monoclinic Cl8 Fe2 Fr3 [C2/m] by r²SCAN+U+rVV10 -> enthalpy of formation -1.68 eV per atom
rhombohedral As3 La8 P1 S4 [R-3m], neutral As-on-S antisite (site 2 of 2), 32-atom supercell, elemental reference states by HSE06 (remark: doubtful: it includes the strain energy of another functional's geometry) -> formation enthalpy 1.04 eV
orthorhombic Ga1 H5 Sn1 [Immm] by PBEsol -> enthalpy of formation 0.31 eV per atom
Rh2InSi2 [I4/mmm] by r2SCAN -> mean atomic volume 15.7 A^3/atom
rhombohedral BaTiO3, Pb on the Ti site, 1 out of 7 by SCAN (remark: doubtful: it includes the strain energy of another functional's geometry) -> substitution energy 7.85 eV
Cs2NaCo(CN)6 [P21/c] by r2SCAN -> electric field gradient (EFG) Vzz at cesium nuclei -2.55 ×10²¹ V/m², EFG asymmetry parameter η at the Cs site 0.94, Cs NQCC (absolute value) 0.211 MHz, highest nuclear quadrupole resonance frequency of cesium 0.041 MHz, electric field gradient (EFG) Vzz at sodium nuclei -0.172 ×10²¹ V/m², EFG asymmetry parameter η at the Na site 0.51
rhombohedral MoS2, +3% [11-20] uniaxial strain, lateral dimensions fixed by r²SCAN+D3(BJ) -> strain energy per atom 10.50 meV per atom, tension-positive uniaxial stress 6.329 GPa
szomolnokite (FeSO4·H2O) [C2/c], at 300 K by r²SCAN+U -> 90% quantile of the κL-weighted phonon frequency distribution for a 100 nm grain size 209 cm⁻¹
tetragonal Mn1 Si1 Tb1 [P4/nmm] by r2SCAN -> electronic density of states at the Fermi level N(EF) 0.41 per eV per atom
tetragonal Ag2 Al1 Ga1 Se4 [I-4], Ni on the Ga site by r²SCAN+rVV10 with HSE06 band edges -> emission FWHM at room temperature for electron capture in charge state 0 0.24 eV
TaNb14Sb [P4/mmm] by r2SCAN -> CIE 1976 lightness 79, CIELAB a* 4, CIELAB b* (+ yellow, − blue) 1, C* (CIELAB color) 4
AgTaO3/Ba0.5Sr0.5GeO3 on AgTa0.25Sb0.75O3(001) by a dielectric-dependent hybrid + SOC -> valence band lineup (AgTaO3 measured from Ba0.5Sr0.5GeO3) 0.269 eV, theoretical energy gap of AgTaO3 3.288 eV, theoretical energy gap of Ba0.5Sr0.5GeO3 1.391 eV
cubic ordered GeTe0.75Se0.25 [Pm-3m] by MACE-MPA-0 (machine-learned potential) (remark: without LO-TO splitting) -> maximum zone-center phonon frequency (no LO-TO splitting) 92 cm⁻¹
tetragonal Ca2 Sr1 Zn3 [P4/mmm], (101) surface plane, 10.5-Å-thick slab by r²SCAN+rVV10 -> work function φ 2.99 eV
orthorhombic O4 Rb2 Ru1 [Pnma], (101) surface plane, terminated by half a plane of O over half a plane of O and RuO2, from the bulk band edges by HSE06 -> surface electron affinity 3.14 eV
Ca2ThSi8O20 [I422], P on Si's site, in the growth that favours it most by r²SCAN with HSE06 band edges -> formation energy E_f of the defect with charge +1 for a Fermi level at the top of the valence band -2.66 eV, formation energy E_f of the defect with charge 0 for a Fermi level at the top of the valence band 2.99 eV, formation energy E_f of the defect with charge -1 for a Fermi level at the top of the valence band 7.45 eV
monoclinic Ac1 K2 La1 Se4 [P2/m] by r2SCAN -> mean atomic volume 33.6 A^3/atom
YBiO3 [R3c], O vacancy, in the growth that favours it most by r²SCAN with HSE06 band edges (remark: further charges may be stable) -> defect formation energy at mid-gap 1.72 eV
monoclinic Eu5 Mn2 O12 [C2/m] by r2SCAN -> net spin moment 1.84 μB per atom
tetragonal Na1 O4 Os1 [I41/a] by r2SCAN -> Os spin moment magnitude (with SOC) 0.27 μ_B
tetragonal In1 P3 S12 Sb2 [I-4] by DD-r²SCANH with spin-orbit coupling -> difference between the lowest direct and fundamental band gaps (E_dir − Eg) in DD-r2SCANH 0.12 eV
KLiSbCl6 [P-31c] by r²SCAN+rVV10 shifted to the HSE06 gap -> no(589 nm) 1.91, index of refraction for c-polarized light (589 nm) 1.86
tetragonal Co1 Fe14 Ni1 [I4/mmm], (001) biaxial strain, ε∥ = +2%, ε⊥ = 0 by PBEsol -> net spin moment 2.30 μB per atom
tetragonal Bi1 Cl1 O1 [P4/ncc] by r²SCAN+rVV10 -> mean atomic volume 20.8 A^3/atom [measured: Bi1 Cl1 O1 (P4/nmm): volume 18.49 Å³/atom (293 K, diffraction)]
BaCaMgAsP [Cmc21] by r²SCAN+rVV10 -> Ca NQCC (absolute value) 1.61 MHz, highest nuclear quadrupole resonance frequency of calcium 0.344 MHz, electric field gradient (EFG) Vzz at magnesium nuclei -1.06 ×10²¹ V/m², EFG asymmetry parameter η at the Mg site 0.87, Mg NQCC (absolute value) 5.09 MHz, highest nuclear quadrupole resonance frequency of magnesium 1.37 MHz
trigonal Ba1 O6 Ta2 [P-31m] by r2SCAN -> mean atomic volume 15.7 A^3/atom
rhombohedral Ga1 Ta2 V3 [R-3m] by r2SCAN -> enthalpy of formation -0.19 eV per atom
triclinic Au1 O6 Sc3 [P-1] by r2SCAN -> B/G 2.24, longitudinal acoustic velocity 6.82 km s⁻¹, transverse wave speed cT 3.60 km s⁻¹, average acoustic velocity 4.03 km s⁻¹, Debye temperature (ΘD) 532 K, minimum lattice contribution to the thermal conductivity 1.5 W/m·K
monoclinic C1 Co2 Ge2 Y2 [C2/m] by r2SCAN -> logarithmic volume derivative of the magnetic moment 3.23, modulus of hydrostatic compression 116 GPa
tetragonal Fe1 Mn2 Zn1 [P4mm] by r2SCAN -> width of the hyperbolic region 0.00 eV, average interband ε₂ between 800 and 2500 nm 54
triclinic Al17 K15 Se32 [P1] by r2SCAN -> enthalpy of formation -1.27 eV per atom
Rb2O2H2SeCl4 [Cmc21] by r2SCAN (remark: signs depend on the cell's orientation) -> electronic contribution to the Pockels coefficient r51 0.71 pm/V, electronic contribution to the Pockels coefficient r42 0.90 pm/V, electronic contribution to the Pockels coefficient r33 -0.24 pm/V, electronic contribution to the Pockels coefficient r23 0.69 pm/V, electronic contribution to the Pockels coefficient r13 0.55 pm/V